## AgPdAsO6 (P-31c)
DFT-r2SCAN results
total magnetic moment per atom: 0.0 μB/atom

## AcB3O6 (Ibam)
DFT-HSE06 results
calculated smallest direct band-gap energy E<sub>g</sub>,dir: 6.71 eV
calculated band gap including spin-orbit coupling: 6.67 eV
calculated smallest direct gap including spin–orbit coupling (SOC): 6.67 eV

## Tl<sub>2</sub>SrPuCl<sub>8</sub> (P2/m, No. 10)
DFT-HSE06 results
calculated VBM–CBM gap: 0.9 eV

## AcIrAsO (P4/nmm, No. 129)
DFT-r2SCAN results
unscreened plasma frequency: 3.14 eV
root mean square (RMS) electron velocity on the Fermi surface: 4.98 ×10⁵ m/s
ρ<sub>0λ</sub> product: 25.1 ×10⁻¹⁶ Ω m²
minimum plasma frequency: 0.76 eV
largest principal plasma frequency: 3.81 eV
product of resistivity and electron mean free path along the most favourable axis: 17.2 ×10⁻¹⁶ Ω m²

## AgInSe2 (R3m), electrons
r2SCAN with spin–orbit coupling results
remark: The undoped crystal's own electrons and holes change the coefficient by 10 μV/K or more up to 10²⁰ per cm³ at 300 K, up to 10²⁰ at 600 K and up to 10²⁰ at 900 K, and the second set's often at heavier doping and lower temperature too. Those values hang on the overlap, and on giving electrons and holes the same relaxation time. r2SCAN can close a real gap. HSE06 gives these bands no gap
(S²σ/τ)_max at T = 300 K: 4.1 ×10¹⁰ W/(m K² s)
(S²σ/τ)_max at T = 600 K: 6.5 ×10¹⁰ W/(m K² s)
(S²σ/τ)_max at T = 900 K: 10 ×10¹⁰ W/(m K² s)

## CaY<sub>2</sub>Au<sub>3</sub> (P4/mmm, No. 123)
DFT-r2SCAN results
C<sub>11</sub>: 115 GPa
C<sub>12</sub>: 55.6 GPa
C<sub>13</sub>: 56.7 GPa
C<sub>33</sub>: 113 GPa
C<sub>44</sub>: 27.0 GPa
C<sub>66</sub>: 33.4 GPa

## amorphous Si67Ti20Li13 oxide
r2SCAN+rVV10 results
remark: a learned potential made the glass
harmonic vibrational heat capacity per unit mass at 100 K: 0.277 J/(g K)
harmonic vibrational heat capacity per unit mass at 150 K: 0.433 J/(g K)
harmonic vibrational heat capacity per unit mass at 200 K: 0.562 J/(g K)
harmonic vibrational heat capacity per unit mass at 250 K: 0.668 J/(g K)
harmonic vibrational heat capacity per unit mass at 300 K: 0.756 J/(g K)
harmonic vibrational heat capacity per unit mass at 400 K: 0.885 J/(g K)

## SrSnS<sub>3</sub> (Cmcm, No. 63), at T = 600 K
DFT-r2SCAN results
lattice contribution to the thermal conductivity along a within one grain of size 100 nm: 2.1 W/(m·K)
lattice thermal conductivity along the b axis within a single 100 nm grain: 0.98 W/(m·K)
lattice thermal conductivity κ<sub>L</sub> of an individual 100 nm crystallite along the c axis: 1.6 W/(m·K)

## ScRh on InGaP2(001)
r2SCAN with HSE06 band edges results
remark: this method failed its lab check
n-type Schottky barrier: 0.58 eV
p-type Schottky barrier: 1.15 eV

## ZnCrSnS<sub>4</sub> (Imma, No. 74)
DFT-r2SCAN results
⟨V<sub>Bader</sub>⟩(Zn): 14.2 Å3
⟨V<sub>Bader</sub>⟩(Cr): 10.1 Å3
⟨V<sub>Bader</sub>⟩(Sn): 16.0 Å3
⟨V<sub>Bader</sub>⟩(S): 24.9 Å3

## BiCu3S3 (P212121)
MS2 results
remark: it relaxed far from the starting structure
atomic volume: 18 Å^3/atom
lab value: volume 19.26 Å³/atom (diffraction)

## Co<sub>2</sub>NiCu (P3m1, No. 156), neutral Cu monovacancy, 36-site supercell, all Δμ = 0 relative to the elemental phases
DFT-PBEsol results
formation enthalpy: 1.4 eV

## BaLa<sub>2</sub>PdO<sub>5</sub> (P4/mbm, No. 127), at T = 600 K
DFT-r2SCAN results
heat-carrier mean free path (median): 2.1 nm
median speed of heat-carrying phonons: 2.3 km s⁻¹
median τ<sub>ph</sub> (heat carriers): 1.3 ps

## Zr<sub>4</sub>Ir<sub>3</sub>Pt (Pm, No. 6)
DFT-r2SCAN results
CIE 1976 lightness: 76
color coordinate a*: 0.00
b* (CIELAB color): -2
C*: 2

## CdZn<sub>5</sub>Se<sub>2</sub>Te<sub>4</sub> (P3m1, No. 156)
Stillinger-Weber (force field) results
atomic volume: 27 Å^3/atom

## Sc<sub>2</sub>Fe<sub>3</sub>Ir (P6<sub>3</sub>/mmc, No. 194)
DFT-r2SCAN results
⟨V<sub>Bader</sub>⟩(Sc): 10.9 Å3
⟨V<sub>Bader</sub>⟩(Fe): 15.0 Å3
⟨V<sub>Bader</sub>⟩(Ir): 24.2 Å3

## Ti5Nb4Al (P4/mmm)
DFT-PBEsol results
lowest ω<sub>opt</sub>(Γ) (< 0 if imaginary): 42.72 cm-1

## P4/mmm FePd(100) on P6/mmm Li3N(10-10)
r2SCAN+rVV10 results
remark: this method failed a lab check: work of separation
interfacial work of separation: 1.24 J/m^2

## Ru<sub>5</sub>Si<sub>3</sub>(010) surface (Pbam, No. 55), terminated by a half-occupied layer of RuSi, with Ru beneath
DFT-r2SCAN results
specific surface energy: 2.5 J/m^2

## LiCr<sub>2</sub>TaO<sub>6</sub> (R3, No. 146)
r2SCAN+U results
energy above the convex hull: 68 meV atom⁻¹
density: 6.29 g/cm^3
DFT+SOC formation energy: -2.636 eV atom⁻¹

## C<sub>15</sub>H<sub>14</sub>O<sub>5</sub> (P2<sub>1</sub>, No. 4)
r2SCAN+rVV10 results
electron effective mass along the b axis: 5.3 mₑ
electron effective mass m<sub>e</sub>* at 11° from a: 30 mₑ

## rocksalt rubidium fluoride (Fm-3m, No. 225)
DFT (LDA) results
enthalpy of formation: -2.9 eV atom⁻¹
lab value: formation enthalpy -553.4 kJ/mol (298 K)

## CdZn<sub>2</sub>S<sub>3</sub> (Cc, No. 9)
DFT-r2SCAN results
remark: signs depend on the cell's orientation
piezoelectric modulus e<sub>31</sub>: -0.11 C m⁻²
piezoelectric modulus e<sub>32</sub>: -0.11 C m⁻²
piezoelectric modulus e<sub>33</sub>: 0.25 C m⁻²
piezoelectric modulus e<sub>35</sub>: 0.01 C m⁻²

## InGaP<sub>2</sub> (R3m, No. 160), R3m ordering, 25% unlike pairs
DFT-r2SCAN results
length of lattice vector a: 4.012 Å
cell length c: 79.00 Å
density: 4.460 g/cm^3
mean distance to the closest neighbouring atom: 2.422 Å